- InSb$_{2}$S$_{4}$Cl (space group C2/m, #12): r2SCAN+rVV10 density-of-states mass m$_{d}$* for holes 2.0 m0, N$_{V}$ (300 K) 7.3e+19 per cm³, energy separation ΔE to the next valence band 0.07 eV
- MgZr$_{4}$ (space group I4/m, #87): DFT-r2SCAN bulk modulus K 80 GPa
- ScPdZnGa (space group F$\bar{4}$3m, #216): DFT-r2SCAN mean Bader charge on scandium atoms 1.52 e, mean Bader charge on palladium atoms -1.16 e, mean Bader charge on zinc atoms -0.27 e, mean Bader charge on gallium atoms -0.09 e
- HfTi$_{2}$C$_{3}$ (space group P3m1, #156): MS1 atomic volume 13.1 Å³ per atom
- Rb4AtBr3 (space group Cmmm): r2SCAN+rVV10 energy above the ground-state hull 17 meV per atom, density 3.81 g cm⁻³, formation energy E$_{f}$ calculated with spin–orbit coupling (SOC) -1.820 eV/atom
- Ca2PtAuP2 (space group P-6m2): DFT-HSE06 lowest zone-center optical phonon frequency (negative if imaginary) 54.84 cm-1
- Ti$_{2}$PtSSe$_{5}$ (space group P3m1, #156), at 4 GPa: DFT-r2SCAN density of states N(E) averaged over approximately E$_{F}$ ± 0.2 eV 0.224 states/eV per atom
- chalcopyrite copper gallium telluride: HSE06 with spin–orbit coupling undoped electrical conductivity over relaxation time at 600 K 3.5e-05 ×10¹⁸ per Ω m s, undoped electrical conductivity over relaxation time at 900 K 0.0037 ×10¹⁸ per Ω m s
- TaV$_{6}$Mo$_{2}$ (space group C2/m, #12): DFT-r2SCAN C$_{11}$ 288 GPa, C$_{12}$ 128 GPa, C$_{13}$ 164 GPa, C$_{22}$ 313 GPa, C$_{23}$ 142 GPa, C$_{33}$ 305 GPa
- VOF (space group P21/m): r2SCAN+U+rVV10 atomic volume 10.0 Å³ per atom
- La$_{5}$CuBi$_{3}$ (space group P6$_{3}$/mcm, #193): r2SCAN+rVV10 incompressibility 54 GPa
- Li$_{2}$S·5H$_{2}$O (space group Cmcm, #63): r2SCAN+rVV10 average volume of lithium atoms by Bader partitioning 3.3 Å³, average volume of oxygen atoms by Bader partitioning 17.2 Å³, average volume of hydrogen atoms by Bader partitioning 2.1 Å³, average volume of sulfur atoms by Bader partitioning 30.2 Å³
- WMoMn$_{2}$ (space group Fm$\bar{3}$m, #225): PBEsol+DMFT at 600 K with a fixed double counting magnetic-ion PDOS normalized to the total DOS at the poorer DMFT gap edge (0 when the gap is absent or determined by a wide band) 0.00 %
- bismuth iridate (100) [Fd$\bar{3}$m]/GeAsSe(001) [Pnna] junction: r2SCAN+rVV10 shortest film–substrate distance 2.45 Å, interface dipole -0.422 eV
- Hf$_{4}$FeCoP$_{2}$ (space group Pm, #6): DFT-r2SCAN ρλ along the worst axis 39.5 ×10⁻¹⁶ Ω m²
- Bi$_{3}$Al$_{5}$O$_{12}$ (space group Ia$\bar{3}$d, #230), N incorporated on the O sublattice: r2SCAN with HSE06 band edges (remark: further charges may be stable) FWHM at 300 K of the luminescence from electron capture by a centre of charge 0 0.59 eV
- Ba3 Cr1 Lu1 S6 (space group R3̄c): r2SCAN+rVV10 effective hole mass parallel to the ab plane 7.5 m0, hole effective mass along c 5.9 m0
- monolayer SnO on ZrN(100): r2SCAN+rVV10 rigid work of separation 0.799 J/m², vertical separation d$_{z}$ at the interface 3.036 Å, work function Φ of the contact 2.281 eV, vacuum level (VL) shift due to the added sheet 0.981 eV
- CuGaCr$_{4}$Te$_{8}$ (space group F$\bar{4}$3m, #216): r2SCAN+rVV10 d ln μ/d ln V of the magnetic moment μ 0.64, bulk modulus 61.0 GPa
- scandium niobate (ScNbO$_{4}$) (space group Pnc2, #30), Cl incorporated on the O sublattice, site 4c at 0.19 0.21 0.29: r2SCAN with HSE06 band edges (remark: further charges may be stable) ZPL energy for hole capture by the 0 charge state 4.08 eV, Franck–Condon relaxation energy on hole trapping by the 0 charge state 0.81 eV, ⟨ħω⟩ (h⁺ capture, initial q = 0) 79 meV, lower bound on the electron–phonon coupling strength (Huang–Rhys S) for hole capture at defect charge 0 10.4, classical activation barrier to radiationless hole capture at a centre of charge 0 3.28 eV, luminescence peak if a centre of charge 0 captures a hole radiatively 3.27 eV
- Sb$_{41}$Te$_{59}$ glass: r2SCAN+rVV10 (remark: a learned potential made the glass) optical dielectric constant 19.8, static dielectric constant (electronic + ionic) 49.2
- ScRh$_{2}$Bi (space group Fm$\bar{3}$m, #225): DFT-r2SCAN bare Drude plasma energy 4.17 eV, lowest bulk plasmon energy 13.42 eV, fraction of incident sunlight absorbed by an opaque specimen 50 %, visible light transmission (VLT) through a 10 nm film 27 %, interband ε$_{2}$ averaged over 800–2500 nm 16
- Ti5RhPd4 (space group P4/mmm): DFT-r2SCAN average volume of titanium atoms by Bader partitioning 10.6 Å³, average volume of rhodium atoms by Bader partitioning 19.5 Å³, average volume of palladium atoms by Bader partitioning 20.2 Å³
- BaNiMo2O8 (space group R-3), at 600 K: r2SCAN+U 50% quantile of the κ$_{L}$-weighted phonon frequency distribution 47 cm-1, 90% quantile of the κ$_{L}$-weighted phonon frequency distribution 313 cm-1
- chalcopyrite magnesium silicon phosphide: DFT-r2SCAN lattice parameter along the a axis 5.722 Å, c lattice constant 10.19 Å, density 2.276 g cm⁻³, mean nearest-neighbor separation 2.326 Å, average bond length from Mg to its 4 closest atoms 2.545 Å [expt.: a = 5.72, c = 10.11 Å, density = 2.296 g/cm³ (chalcopyrite, X-ray)]
- NaAlVCl$_{6}$ (space group P$\bar{3}$1c, #163): r2SCAN+U net spin moment 0.00 Bohr magnetons per atom
- Li$_{3}$LuS$_{3}$ (space group R$\bar{3}$, #148): DFT-r2SCAN mean Bader charge on lithium atoms 0.88 e, mean Bader charge on lutetium atoms 2.00 e, mean Bader charge on sulfur atoms -1.55 e
- silver indium sulfide (AgInS$_{2}$) (space group Fd$\bar{3}$m, #227): DFT-HSE06 theoretical minimum direct band gap 0.88 eV, density 5.97 g cm⁻³, E$_{hull}$ (compound itself excluded from the hull) 98 meV per atom [expt.: AgInS2 (chalcopyrite, I-42d): band gap = 1.9 eV (direct, at unspecified low temperature, electroreflectance), density = 5 g/cm³ (low-temperature form)]
- SbTe2Se6 (space group C2/m): r2SCAN+rVV10 monolayer thickness t (top to bottom atomic plane) 3.35 Å, interlayer spacing in the crystal 6.24 Å, shortest interatomic distance between layers 3.62 Å
- Tl2MgBrCl3 (space group Immm): r2SCAN+rVV10 shifted to the HSE06 gap refractive index in the long-wavelength limit 1.95, high-frequency dielectric constant 3.78, refractive index at a wavelength of 589 nm 2.00, static electronic birefringence 0.057, optical birefringence at 589 nm 0.064, V-number 24
- KMnBi (space group P4/nmm, #129): r2SCAN+rVV10 highest lattice vibrational frequency 185 cm-1, average phonon frequency 109 cm-1, Debye temperature Θ$_{D}$ based on the mean phonon frequency ⟨ω⟩ 209 K, maximum phonon gap 6 cm-1, zero-point vibrational energy (ZPVE) 20.3 meV per atom, c$_{v}$ at 298 K 0.241 J g⁻¹ K⁻¹
- β-Al$_{0.5}$Ga$_{1.5}$O$_{3}$/β-Al$_{1.25}$In$_{0.5}$Ga$_{0.25}$O$_{3}$ heterostructure on β-Ga$_{2}$O$_{3}$(010): a dielectric-dependent hybrid with spin–orbit coupling conduction band offset (second layer relative to the first layer) -0.0629 eV, theoretical energy gap of the first layer 5.44 eV, theoretical energy gap of the second layer 5.59 eV